Calculated properties

Q: What does PBEsol+DMFT at 600 K with a fixed double counting give for CrFeNi2 intermetallic [I4/mmm] (double counting: fixed, kelvin: 600)?
A: The proportion of states on the magnetic ions at the poorer edge of the DMFT band gap, defined as 0 if the gap is absent or set by a broad band is 0.0 %.

Q: What does HSE06@PBE give for rhombohedral GeSe [R3m] (remark: doubtful: the step to a band edge, which was taken from another method's bands, may not hold here)?
A: The theoretical smallest direct gap is 0.260 eV.
Measurements on GeSe (orthorhombic layered, Pnma) find a smallest direct gap of 1.21 eV (300 K, photoreflectance).

Task: estimate the DFT-PBE result for ZrSi2N4 [Imma].
Answer: bulk modulus B 230 GPa

Q: What does DFT-PBEsol give for SiS2 [P3221]?
A: The volume per atom is 21 Å³ per atom.
In the lab, SiS2 (I-42d) shows a volume of 21.34 Å³/atom (diffraction).

Task: estimate the DFT-r2SCAN result for PrMgCu2 intermetallic [P63/mmc] (remark: 4f moments left out).
Answer: magnetization M 0.0 μ_B/atom

Task: estimate the DFT-HSE06 result for silver scandium selenide (AgScSe2) [R3m].
Answer: theoretical minimum direct band gap 2.41 eV

Q: What does DFT-r2SCAN give for potassium niobium molybdenum oxide (KNbMoO6) [P1]?
A: The E_form is -2.5 eV atom⁻¹.

Task: estimate the DFT (LDA) result for a neutral S-site vacancy (VS) (site 3 of 3) in ordered MoS1.5Se0.5 [P3m1] (24-atom host supercell, chemical potentials taken from the elemental phases) (remark: doubtful: it includes the strain energy of another functional's geometry).
Answer: formation energy 3.5 eV

Task: estimate the DFT-r2SCAN result for sodium platinum carbide (Na2PtC2) [P-3m1].
Answer: E_form -0.1 eV atom⁻¹

Q: What does DFT-r2SCAN give for LiCo2BS4 [I-4]?
A: The maximum atomic magnetic moment μ_max is 2.22 μ_B, the magnetisation μ0M is 0.00 T and the energy of the lowest non-ferromagnetic order relative to the ferromagnetic state is -153 meV per magnetic atom.

Q: What does DFT-PBEsol give for perovskite potassium magnesium trifluoride?
A: The minimum optical phonon frequency ω_min at the Γ point (imaginary modes negative) is 143.2 cm^-1, the average κL at 300 K is 6.012 W m-1 K-1 and the average κL at 300 K (isotopically pure) is 6.061 W m-1 K-1.
When KMgF3 (Pm-3m) is measured, the thermal conductivity is 10 W/(m K) (295 K).

Q: What does DFT-r2SCAN give for sodium rhodium lead hydride (NaRhPbH6) [F-43m]?
A: The magnetization M is 0.0 μ_B/atom.

Task: estimate the DFT-r2SCAN result for a (10-12)-oriented surface of ytterbium copper antimonide (YbCuSb) [P63/mmc].
Answer: workfunction 3.7 eV

Task: estimate the r2SCAN+rVV10 result for KLiMnTe2 [I-4m2].
Answer: density 4.09 g/cm^3 and cohesive energy 3.23 eV atom⁻¹

Task: estimate the r2SCAN+rVV10 result for cesium mercury palladium fluoride (Cs2HgPdF6) [I4/mmm].
Answer: density 6.10 g/cm^3 and cohesive energy 3.40 eV atom⁻¹

Task: estimate the r2SCAN+rVV10 result for Hg2UO4 [R-3m].
Answer: elastic shear modulus 12 GPa

Q: What does r2SCAN, of the electrons alone, at long wavelengths give for potassium copper telluride (KCuTe) [P63/mmc]?
A: The optical birefringence is 0.806 and the real part of the refractive index is 2.555.

Task: estimate the rev-vdW-DF2 result for scandium aluminum telluride (ScAlTe3) [R3m].
Answer: magnetization M 0.0 μ_B/atom

Task: estimate the DFT-PBE result for B2 W0.5Mo0.5.
Answer: N(E) within ~0.2 eV of EF 0.514 states/eV per atom, average Fermi velocity 6.431 10⁵ m/s, Drude plasma energy ħω_p averaged over directions 7.597 eV and ρ × λ (directional average) 7.073 10⁻¹⁶ Ω m²

Task: estimate the r2SCAN+U result for Li7VF9 [Cm].
Answer: density 2.92 g/cm^3 and decomposition energy ΔEd (compound minus competing phases) 49 meV/atom

Q: What does DFT-r2SCAN give for RaPbF6 [R-3]?
A: The density is 7.14 g/cm^3, the decomposition energy ΔEd (compound minus competing phases) is -78 meV/atom and the cohesive energy is 4.14 eV atom⁻¹.

Task: estimate the r2SCAN+rVV10 result for AgBiSe2 (silver bismuth selenide) [P21/m].
Answer: elastic shear modulus 12 GPa and elastic modulus (E) 32 GPa

Q: What does r2SCAN+U give for Mg2Ni5O4F6 [R-3m] (remark: the magnetic order is undecided)?
A: The magnetization M is 0.1 μ_B/atom.

Q: What does DFT-r2SCAN give for sodium iron sulfide (Na8Fe3S8) [C2]?
A: The decomposition energy ΔEd (compound minus competing phases) is 15 meV/atom.